formula	space group	method	remark	estimated Stokes shift of Ce³⁺ [eV]	estimated width of each of Ce³⁺'s two emission bands at 300 K [meV]
Cs2NaGdH6	Fm-3m	an estimate of Ce³⁺'s light (PBEsol ΔSCF and a learned potential's force constants)	-	0.24	315
Lu2OF4	P42/m	an estimate of Ce³⁺'s light (r²SCAN+U ΔSCF and a learned potential's force constants)	in a strongly distorted host	0.23	193